With PET-OMAD-S (machine-learned potential), we obtain for Y2O3 [R-3c, rhombohedral] a C44 of 98.77 GPa, a highest Gamma-point phonon wavenumber of the calculated cell of 573.9 cm-1, a Poisson's ratio (Voigt–Reuss–Hill average) of 0.258, an aggregate compressional wave velocity V_P of 6.979 km/s, a polycrystalline transverse sound velocity of 3.988 km/s and a Θ_D (elastic) of 544.1 K. In the lab, Y2O3 (Ia-3) shows a longitudinal speed of sound of 6.931 km/s (polycrystal, 99.7% dense, ultrasonic) and a transverse speed of sound of 3.712 km/s (polycrystal, 99.7% dense, ultrasonic). In the lab, Y2O3 (bixbyite, Ia-3) shows a Debye temperature of 460 K. In the lab, Y2O3 (cubic, Ia-3) shows a Poisson's ratio of 0.3 (293 to 1273 K). With PET-OMat-S (machine-learned potential), we obtain for Mn2InGe [P4/mmm] a C44 of 32.34 GPa, a Poisson's ratio (Voigt–Reuss–Hill average) of 0.392, an aggregate compressional wave velocity V_P of 3.565 km/s, a polycrystalline transverse sound velocity of 1.502 km/s and a Θ_D (elastic) of 204.1 K. Calculations on Cu2CaSe2 [P-3m1, trigonal] with LDA yield a C44 of -9.77 GPa. Calculations on GaAgRbF6 [C2, monoclinic] with SevenNet-0 (machine-learned potential) (remark: doubtful) yield a C44 of 8.51 GPa, a Poisson's ratio (Voigt–Reuss–Hill average) of 0.351, an aggregate compressional wave velocity V_P of 3.158 km/s, a polycrystalline transverse sound velocity of 1.512 km/s and a Θ_D (elastic) of 191.2 K. Calculations on RuIrCaGe2 [I-4m2, tetragonal] with PET-OMat-S (machine-learned potential) yield a C44 of 49.68 GPa, a Poisson's ratio (Voigt–Reuss–Hill average) of 0.280, an aggregate compressional wave velocity V_P of 4.654 km/s, a polycrystalline transverse sound velocity of 2.574 km/s and a Θ_D (elastic) of 323.1 K. Calculations on MgSc2Hf [P4/mmm] with MACE-MPA-0 (machine-learned potential) yield a C44 of 56.51 GPa, a Poisson's ratio (Voigt–Reuss–Hill average) of 0.240, an aggregate compressional wave velocity V_P of 4.415 km/s, a polycrystalline transverse sound velocity of 2.582 km/s and a Θ_D (elastic) of 298.9 K. Calculations on ScAl2Ga6 [P6/mmm] with MACE-MPA-0 (machine-learned potential) (remark: doubtful: it relaxed to a cell whose proportions differ from the given one's by over 8%) yield a C44 of 18.94 GPa and a Poisson's ratio (Voigt–Reuss–Hill average) of 0.436. Calculations on Ta2CdO6 [P42/mnm, tetragonal] with MACE-MPA-0 (machine-learned potential) yield a C44 of 51.88 GPa, a Poisson's ratio (Voigt–Reuss–Hill average) of 0.324, an aggregate compressional wave velocity V_P of 5.804 km/s, a polycrystalline transverse sound velocity of 2.962 km/s and a Θ_D (elastic) of 421.9 K. Calculations on Cu5Ta [P4/mmm, tetragonal] with PET-MAD-S 1.6 (machine-learned potential) (remark: doubtful: it relaxed to a cell whose proportions differ from the given one's by over 8%) yield a C44 of 100.3 GPa, a Poisson's ratio (Voigt–Reuss–Hill average) of 0.377, an aggregate compressional wave velocity V_P of 4.340 km/s, a polycrystalline transverse sound velocity of 1.932 km/s and a Θ_D (elastic) of 278.8 K. With PET-OMat-S (machine-learned potential), we obtain for Sc5Sb4S [I4/mmm, tetragonal] a C44 of 23.35 GPa, a Poisson's ratio (Voigt–Reuss–Hill average) of 0.276, an aggregate compressional wave velocity V_P of 4.720 km/s, a polycrystalline transverse sound velocity of 2.625 km/s and a Θ_D (elastic) of 301.3 K. With PET-OMat-S (machine-learned potential), we obtain for Zr2TaSi2 [P4/mbm] a C44 of 108.0 GPa, a Poisson's ratio (Voigt–Reuss–Hill average) of 0.241, an aggregate compressional wave velocity V_P of 5.973 km/s, a polycrystalline transverse sound velocity of 3.487 km/s and a Θ_D (elastic) of 441.7 K. With PET-OMat-S (machine-learned potential), we obtain for Zn2Sn3Te5 [R-3m, rhombohedral] a C44 of 13.17 GPa, a Poisson's ratio (Voigt–Reuss–Hill average) of 0.392, an aggregate compressional wave velocity V_P of 2.923 km/s, a polycrystalline transverse sound velocity of 1.234 km/s and a Θ_D (elastic) of 135.1 K. With optB88-vdW, we obtain for Zn3Hf [Pm-3m, cubic] a C44 of 68.99 GPa, a Poisson's ratio (Voigt–Reuss–Hill average) of 0.317, an aggregate compressional wave velocity V_P of 4.106 km/s, a polycrystalline transverse sound velocity of 2.128 km/s and a Θ_D (elastic) of 279.2 K. Calculations on Ag3Ta [I4/mmm, tetragonal] (keeping the TaPd3 lattice) with HSE06 yield a C44 of 99.57 GPa. With PET-OMat-S (machine-learned potential), we obtain for Hg2GeSiP4 [I-4, tetragonal] a C44 of 50.12 GPa, a Poisson's ratio (Voigt–Reuss–Hill average) of 0.272, an aggregate compressional wave velocity V_P of 4.534 km/s, a polycrystalline transverse sound velocity of 2.538 km/s and a Θ_D (elastic) of 298.2 K. With MACE-MPA-0 (machine-learned potential), we obtain for BiAlRbH [P3m1, trigonal] a C44 of 9.74 GPa, a Poisson's ratio (Voigt–Reuss–Hill average) of 0.302, an aggregate compressional wave velocity V_P of 2.684 km/s, a polycrystalline transverse sound velocity of 1.429 km/s and a Θ_D (elastic) of 155.0 K. With PET-OMAD-S (machine-learned potential), we obtain for SnCdO3 [R3c, rhombohedral] a C44 of 72.10 GPa, a Poisson's ratio (Voigt–Reuss–Hill average) of 0.301, an aggregate compressional wave velocity V_P of 5.884 km/s, a polycrystalline transverse sound velocity of 3.141 km/s and a Θ_D (elastic) of 451.0 K. In experiments on SnCdO3 (perovskite structure, Pnma), the longitudinal speed of sound is 6.33 km/s (polycrystal) and the transverse speed of sound is 3.38 km/s (polycrystal). With MACE-MPA-0 (machine-learned potential), we obtain for MgSb2O6 [P-31m, trigonal] a C44 of 39.95 GPa, a Poisson's ratio (Voigt–Reuss–Hill average) of 0.278, an aggregate compressional wave velocity V_P of 5.827 km/s, a polycrystalline transverse sound velocity of 3.233 km/s and a Θ_D (elastic) of 466.1 K. With PET-OMat-S (machine-learned potential), we obtain for Ti7Cu [I4/mmm] a C44 of 43.44 GPa, a Poisson's ratio (Voigt–Reuss–Hill average) of 0.387, an aggregate compressional wave velocity V_P of 5.237 km/s, a polycrystalline transverse sound velocity of 2.249 km/s and a Θ_D (elastic) of 297.1 K. With MACE-MPA-0 (machine-learned potential), we obtain for CuAuHf4C2 [P-6m2, hexagonal] a C44 of 24.44 GPa, a Poisson's ratio (Voigt–Reuss–Hill average) of 0.340, an aggregate compressional wave velocity V_P of 3.776 km/s, a polycrystalline transverse sound velocity of 1.861 km/s and a Θ_D (elastic) of 246.6 K. Calculations on Pd3Mo [I4/mmm, tetragonal] with EAM (force field) yield a C44 of 55.24 GPa, a Poisson's ratio (Voigt–Reuss–Hill average) of 0.401, an aggregate compressional wave velocity V_P of 4.140 km/s, a polycrystalline transverse sound velocity of 1.685 km/s and a Θ_D (elastic) of 227.5 K. With SevenNet-l3i5 (machine-learned potential), we obtain for ZrTiPd2Si2 [P-4m2] a C44 of 40.89 GPa, a Poisson's ratio (Voigt–Reuss–Hill average) of 0.379, an aggregate compressional wave velocity V_P of 5.441 km/s, a polycrystalline transverse sound velocity of 2.399 km/s and a Θ_D (elastic) of 307.4 K. Calculations on ordered Zn0.2Cd0.8Se [R3m, rhombohedral] with PET-MAD-S 1.6 (machine-learned potential) yield a C44 of 14.65 GPa, a Poisson's ratio (Voigt–Reuss–Hill average) of 0.350, an aggregate compressional wave velocity V_P of 3.627 km/s, a polycrystalline transverse sound velocity of 1.742 km/s and a Θ_D (elastic) of 192.9 K. Calculations on Ni3CoMgO8 [R-3m, rhombohedral] with CHGNet 0.3.0 (machine-learned potential) yield a C44 of 24.37 GPa, a Poisson's ratio (Voigt–Reuss–Hill average) of 0.282, an aggregate compressional wave velocity V_P of 5.236 km/s, a polycrystalline transverse sound velocity of 2.883 km/s and a Θ_D (elastic) of 433.8 K.